DFT results

Task: estimate the r2SCAN meta-GGA result for a random alloy of Ga1.875Sc0.125O3 (C2/m).
Answer: formation enthalpy -2.18 eV per atom

Task: estimate the r2SCAN meta-GGA result for RbAg3Ca4F12 (Im-3).
Answer: Rb-site Vzz 0.00 ×10²¹ V/m², Ag-site Vzz 15.4 ×10²¹ V/m², ηQ(Ag) 0.07, Ca-site Vzz -0.16 ×10²¹ V/m², ηQ(Ca) 0.00 and unsigned quadrupole coupling constant (QCC) of Ca 0.158 MHz

Task: estimate the LAK result for TaPt3 (Pm-3m).
Answer: density of electronic states g(E) within roughly 0.2 eV on either side of the Fermi level 1.168 states/eV per atom and ⟨vF⟩ 2.671 10⁵ m/s

Task: estimate the r2SCAN+U result for CrPO4 (Pnma).
Answer: V/N 10.5 Å³/atom
Experiment gives CrPO4 (Imma) a volume of 11.74 Å³/atom (diffraction).

Task: estimate the r2SCAN+rVV10 with HSE06 band edges result for the WTeSe/WSe2 vdW heterojunction.
Answer: conduction band lineup (WTeSe measured from WSe2) -0.371 eV

Q: What does DFT (PBEsol) give for LuNi2Si2 (I4/mmm) (uniaxially strained by +2% along [100], zero transverse strain)?
A: The density of electronic states g(E) within roughly 0.2 eV on either side of the Fermi level is 0.600 states/eV per atom, the strain-induced change in total energy is 4.155 meV/atom and the uniaxial stress (tension positive) is 4.748 GPa.

Task: estimate the r2SCAN meta-GGA result for Ca5Al2P6 (Pbam) (temperature: 300 K).
Answer: median mean free path of heat-carrying phonons 30 nm, median group velocity vg of the heat carriers 3.8 km/s and median τph (heat carriers) 6.6 ps

Task: estimate the SevenNet-0 (machine-learned potential) result for CaSF (C2/m).
Answer: bulk elastic modulus 44 GPa

Q: What does r2SCAN meta-GGA give for Sr2Ca2Au (C2/m)?
A: The V/N is 41.4 Å³/atom.

Q: What does r2SCAN meta-GGA give for Mg3Hf2Ni2 (Cmmm)?
A: The ε1 at 633 nm is -7.6 and the imaginary part of the dielectric constant at a wavelength of 633 nm is 21.

Q: What does r2SCAN meta-GGA give for CsTi3O(PO4)(P2O7)2 (Cm)?
A: The elastic constant C44 is 34.8 GPa, the elastic constant C55 is 34.9 GPa, the elastic constant C66 is 41.9 GPa, the elastic constant C15 is 17.8 GPa, the elastic constant C25 is 9.8 GPa and the elastic constant C35 is -10.3 GPa.

Task: estimate the M06-SX result for InGaSe2 (P42/m).
Answer: onset of the high-absorption region (α ≥ 10/μm) 2.823 eV, reflectance R at λ = 589 nm 19.05 %, refractive index at 589 nm 2.549, imaginary part of the refractive index at 589 nm 0.000, refractive index at 193 nm 1.887 and imaginary part of the refractive index at 193 nm 1.560

Q: What does r2SCAN with spin–orbit coupling give for Hf6MnAl2 (P-62m)?
A: The orbital magnetic moment of manganese with spins along [120] is -0.048 μ_B.

Task: estimate the r2SCAN+rVV10 result for CsRb2VSe4 (I-42m).
Answer: Bader partial charge averaged over Cs sites 0.78 e, Bader partial charge averaged over Rb sites 0.81 e, Bader partial charge averaged over V sites 1.47 e and Bader partial charge averaged over Se sites -0.97 e

Q: What does DFT (PBEsol) give for WMn2Zn (Fm-3m)?
A: The net spin moment is 0.48 μ_B/atom.

Task: estimate the HSE06+D3(BJ) result for Ti2Mo2S5Te3 (P3m1) (under uniaxial strain of +1.5% in the [1-100] direction).
Answer: V/N 19.8 Å³/atom

Q: What does DFT (PBEsol) give for MgInF6 (Fm-3m)?
A: The lowest zone-center optical phonon frequency (negative if imaginary) is 38.95 cm⁻¹.

Q: What does r2SCAN meta-GGA give for La3In3ZrTe8 (R-3m) (on the lattice of Y3In3ZrTe8)?
A: The average nearest-neighbor distance ⟨dNN⟩ is 3.086 Å and the average distance from the La site to its 6 nearest neighbors is 3.176 Å.

Task: estimate the r2SCAN shifted to the HSE06 gap result for LiMg2AlS4 (Pmn21).
Answer: direct-transition absorption onset at α = 1 × 10⁴ cm⁻¹ 4.99 eV, calculated energy difference ΔE (absorption onset minus band gap) 0.04 eV, direct-transition absorption onset at α = 10 × 10⁴ cm⁻¹ 5.59 eV, direct-transition absorption coefficient α(589 nm) 0.00 per μm and ideal solar cell efficiency η (thickness L = 0.5 μm, direct absorption) 0.0 %

Task: estimate the r2SCAN+rVV10 result for AuPSe4 (P-1).
Answer: elastic constant C11 31.0 GPa, elastic constant C12 13.7 GPa, elastic constant C13 15.3 GPa, elastic constant C22 29.1 GPa, elastic constant C23 15.6 GPa and elastic constant C33 27.8 GPa

Q: What does PBE0 give for TeSe7O18 (R3)?
A: The calculated bandgap energy is 3.67 eV.

Q: What does r2SCAN meta-GGA give for the Mn11Pd21(111) surface (P4/mmm) (top layer Mn4Pd12, then Mn7Pd9)?
A: The workfunction is 4.64 eV.

Task: estimate the HSE06 hybrid DFT result for the V_Bi defect in Bi3SbSe6 (P21/m) (Wyckoff position 2e at (0.42, 0.25, 0.85)).
Answer: trap level Et − Ev (+3/+1) 0.29 eV, trap depth Ec − Et (+3/+1) 0.87 eV, trap level Et − Ev (+1/-3) 0.63 eV and trap depth Ec − Et (+1/-3) 0.53 eV

Task: estimate the r2SCAN+U shifted to the HSE06 gap result for Mn3CrO6 (R-3).
Answer: calculated energy difference ΔE (absorption onset minus band gap) 0.01 eV, direct-transition absorption onset at α = 10 × 10⁴ cm⁻¹ 2.45 eV, direct-transition absorption coefficient α(589 nm) 0.87 per μm and ideal solar cell efficiency η (thickness L = 0.5 μm, direct absorption) 20.0 %